DFT results

When LiNbO2 in P63/mmc is calculated with DFT-PBEsol, the elastic constant C33 is 256.3 GPa, the elastic constant C44 is 64.82 GPa, the ν (Hill average) is 0.228, the longitudinal sound velocity vl (polycrystalline) is 7.325 km s⁻¹, the transverse acoustic velocity vT in polycrystalline form is 4.348 km s⁻¹ and the Debye temperature from elastic wave velocities is 679.1 K.

We ran DFT (LDA) on Al₃BN₂P₂ in P4̄m2 and found that its elastic constant C33 is 221.5 GPa, its elastic constant C44 is 130.8 GPa, its ν (Hill average) is 0.232, its Vickers hardness (empirical model) is 15.14 GPa, its longitudinal sound velocity vl (polycrystalline) is 9.772 km s⁻¹ and its transverse acoustic velocity vT in polycrystalline form is 5.770 km s⁻¹.

When AlWRuC in P-6m2 is calculated with DFT-PBEsol, the elastic constant C33 is 483.1 GPa, the elastic constant C44 is 63.32 GPa, the ν (Hill average) is 0.326, the longitudinal sound velocity vl (polycrystalline) is 5.974 km s⁻¹, the transverse acoustic velocity vT in polycrystalline form is 3.039 km s⁻¹ and the Debye temperature from elastic wave velocities is 441.6 K.

We ran DFT-PBEsol on Hf2MoC2N in I4mm and found that its elastic constant C33 is 583.0 GPa, its elastic constant C44 is 139.1 GPa, its ν (Hill average) is 0.239, its longitudinal sound velocity vl (polycrystalline) is 6.657 km s⁻¹, its transverse acoustic velocity vT in polycrystalline form is 3.899 km s⁻¹ and its Debye temperature from elastic wave velocities is 574.7 K.

We ran DFT-PBEsol on InAlN2 in R3m (-0.5% biaxial strain in the (0001) plane) and found that its elastic constant C33 is 353.9 GPa, its elastic constant C44 is 60.24 GPa, its energy relative to the unstrained structure is 0.784 meV atom⁻¹, its ⟨σ∥⟩ (tension positive) is -1.708 GPa, its ν (Hill average) is 0.305 and its longitudinal sound velocity vl (polycrystalline) is 6.951 km s⁻¹.

We ran DFT-PBEsol on AlB2-type scandium diboride and found that its elastic constant C33 is 384.3 GPa, its elastic constant C44 is 194.8 GPa, its highest Γ-point phonon frequency of the simulation cell is 766.5 1/cm, its ν (Hill average) is 0.121, its longitudinal sound velocity vl (polycrystalline) is 11.23 km s⁻¹ and its transverse acoustic velocity vT in polycrystalline form is 7.370 km s⁻¹.

We ran DFT-PBEsol on HfTa₃C₄ in P4/mmm and found that its elastic constant C33 is 691.3 GPa, its elastic constant C44 is 181.8 GPa, its ν (Hill average) is 0.223, its longitudinal sound velocity vl (polycrystalline) is 6.575 km s⁻¹, its transverse acoustic velocity vT in polycrystalline form is 3.927 km s⁻¹ and its Debye temperature from elastic wave velocities is 577.8 K.

We ran DFT-PBEsol on MgZnSe2 in R-3m and found that its elastic constant C33 is 132.9 GPa, its elastic constant C44 is 33.22 GPa, its ν (Hill average) is 0.292, its longitudinal sound velocity vl (polycrystalline) is 4.741 km s⁻¹, its transverse acoustic velocity vT in polycrystalline form is 2.568 km s⁻¹ and its Debye temperature from elastic wave velocities is 318.1 K.

We ran rev-vdW-DF2 on boron nitride in P6̄m2 (+1.5% biaxial strain in the (0001) plane) and found that its elastic constant C33 is 34.78 GPa, its elastic constant C44 is 13.66 GPa, its energy relative to the unstrained structure is 12.83 meV atom⁻¹, its ⟨σ∥⟩ (tension positive) is 15.03 GPa and its ν (Hill average) is 0.179. In the lab, BN (cubic, F-43m) shows a Poisson's ratio of 0.121 (298 K, isotropic aggregate average from single-crystal elastic constants).

When tin(IV) oxide in P3̄m1 is calculated with PBE+D3(BJ), the elastic constant C33 is 33.73 GPa, the elastic constant C44 is 7.53 GPa and the ν (Hill average) is 0.262. When SnO2 (rutile, P42/mnm) is measured, the Poisson's ratio is 0.294 (298 K, Hill average from single-crystal constants, ultrasonic pulse).

We ran DFT-PBEsol on BGaP2 in P-4m2 and found that its elastic constant C33 is 228.1 GPa, its elastic constant C44 is 100.5 GPa, its ν (Hill average) is 0.211, its Vickers hardness (empirical model) is 12.67 GPa, its longitudinal sound velocity vl (polycrystalline) is 7.739 km s⁻¹ and its transverse acoustic velocity vT in polycrystalline form is 4.684 km s⁻¹.

When CaPd5 in P6/mmm is calculated with DFT-PBEsol, the elastic constant C33 is 268.3 GPa, the elastic constant C44 is 58.87 GPa, the ν (Hill average) is 0.308, the longitudinal sound velocity vl (polycrystalline) is 4.907 km s⁻¹, the transverse acoustic velocity vT in polycrystalline form is 2.586 km s⁻¹ and the Debye temperature from elastic wave velocities is 331.7 K.

When CaGaGeH in P3m1 is calculated with DFT-PBEsol, the elastic constant C33 is 69.85 GPa, the elastic constant C44 is 39.36 GPa, the ν (Hill average) is 0.194, the longitudinal sound velocity vl (polycrystalline) is 5.016 km s⁻¹, the transverse acoustic velocity vT in polycrystalline form is 3.090 km s⁻¹ and the Debye temperature from elastic wave velocities is 395.0 K.

When TaSiC₂ in P4̄m2 is calculated with DFT-PBEsol, the elastic constant C33 is 336.8 GPa, the elastic constant C44 is 65.61 GPa, the ν (Hill average) is 0.338, the longitudinal sound velocity vl (polycrystalline) is 6.361 km s⁻¹, the transverse acoustic velocity vT in polycrystalline form is 3.150 km s⁻¹ and the Debye temperature from elastic wave velocities is 458.5 K.

We ran DFT (LDA) on Si5C2Ge2Sn in R3m and found that its elastic constant C33 is 250.6 GPa, its elastic constant C44 is 48.20 GPa and its ν (Hill average) is 0.287.

We ran DFT-PBEsol on MgB₂C₂ in P3̄m1 and found that its elastic constant C33 is 330.0 GPa, its elastic constant C44 is 116.5 GPa, its ν (Hill average) is 0.188, its longitudinal sound velocity vl (polycrystalline) is 12.27 km s⁻¹, its transverse acoustic velocity vT in polycrystalline form is 7.602 km s⁻¹ and its Debye temperature from elastic wave velocities is 1284 K.

We ran DFT-PBEsol on AgCuIrRu in P4mm and found that its elastic constant C33 is 254.9 GPa, its elastic constant C44 is 113.7 GPa, its intraband plasma frequency ωp (isotropic average) is 5.040 eV, its in-plane Drude plasma frequency is 5.471 eV, its bare c-axis plasma frequency ωp,c is 4.044 eV and its ρ × λ (directional average) is 9.861 10⁻¹⁶ Ω m².

When hcp Sc in P63/mmc is calculated with DFT-PBE, the elastic constant C33 is 99.58 GPa, the elastic constant C44 is 27.96 GPa, the ν (Hill average) is 0.269, the longitudinal sound velocity vl (polycrystalline) is 5.635 km s⁻¹, the transverse acoustic velocity vT in polycrystalline form is 3.168 km s⁻¹ and the Debye temperature from elastic wave velocities is 360.2 K. Experimentally, Sc (P63/mmc) has a C33 of 106.9 GPa (hcp, single crystal, 298 K), a C44 of 27.7 GPa (295 K, measured values compiled by Hearmon), a Poisson's ratio of 0.269, a longitudinal speed of sound of 5.57 km/s (polycrystal, transducer transit time), a transverse speed of sound of 3.07 km/s and a Debye temperature of 360 K (hcp).

When lanthanum nickel borocarbide in I4/mmm is calculated with DFT-PBEsol, the elastic constant C33 is 255.9 GPa, the elastic constant C44 is 55.82 GPa, the ν (Hill average) is 0.328, the longitudinal sound velocity vl (polycrystalline) is 6.250 km s⁻¹, the transverse acoustic velocity vT in polycrystalline form is 3.165 km s⁻¹ and the Debye temperature from elastic wave velocities is 469.6 K. As measured, it has a Debye temperature of 495 K (calorimetric, specific heat).

We ran DFT-PBEsol on argutite (germanium(IV) oxide) and found that its elastic constant C33 is 533.4 GPa, its elastic constant C44 is 142.2 GPa, its ν (Hill average) is 0.257, its longitudinal sound velocity vl (polycrystalline) is 8.154 km s⁻¹, its transverse acoustic velocity vT in polycrystalline form is 4.661 km s⁻¹ and its Debye temperature from elastic wave velocities is 730.0 K. In the lab, GeO2 (P42/mnm) shows a C33 of 599.4 GPa (rutile structure, 298 K), a C44 of 161.5 GPa (single crystal, ultrasonics), a Poisson's ratio of 0.256 (rutile, 293 K, Hill average of single-crystal elastic constants, ultrasonic pulse), a longitudinal speed of sound of 8.56 km/s (rutile, 293 K, Hill average of single-crystal elastic constants, ultrasonic pulse), a transverse speed of sound of 4.9 km/s (rutile, 298 K) and a Debye temperature of 870 K (tetragonal).

When berndtite (stannic sulfide) in P3̄m1 (+1.5% biaxial strain in the (0001) plane) is calculated with PBE+D3(BJ), the elastic constant C33 is 28.05 GPa, the elastic constant C44 is 12.26 GPa, the energy relative to the unstrained structure is 4.159 meV atom⁻¹, the ⟨σ∥⟩ (tension positive) is 2.093 GPa and the ν (Hill average) is 0.224. Experiment gives unstrained SnS2 (2H (also labelled 1T), trigonal berndtite, P-3m1) a C33 of 39 GPa (single crystal, 295 K, rho*v_L^2 from time-domain Brillouin scattering velocity).

We ran DFT-PBEsol on CaAl2Si2-type Cd₂BaAs₂ and found that its elastic constant C33 is 85.46 GPa, its elastic constant C44 is 23.57 GPa, its ν (Hill average) is 0.268, its longitudinal sound velocity vl (polycrystalline) is 3.747 km s⁻¹, its transverse acoustic velocity vT in polycrystalline form is 2.110 km s⁻¹ and its Debye temperature from elastic wave velocities is 233.8 K.

We ran DFT-PBEsol on Ni₂Ga₃ in P3̄m1 and found that its elastic constant C33 is 307.5 GPa, its elastic constant C44 is 70.95 GPa, its ν (Hill average) is 0.274, its longitudinal sound velocity vl (polycrystalline) is 5.529 km s⁻¹, its transverse acoustic velocity vT in polycrystalline form is 3.087 km s⁻¹ and its Debye temperature from elastic wave velocities is 429.8 K.

When GaScIn2N4 in R-3m is calculated with DFT-PBEsol, the elastic constant C33 is 383.1 GPa, the elastic constant C44 is 98.67 GPa, the ν (Hill average) is 0.272, the longitudinal sound velocity vl (polycrystalline) is 6.816 km s⁻¹, the transverse acoustic velocity vT in polycrystalline form is 3.817 km s⁻¹ and the Debye temperature from elastic wave velocities is 561.0 K.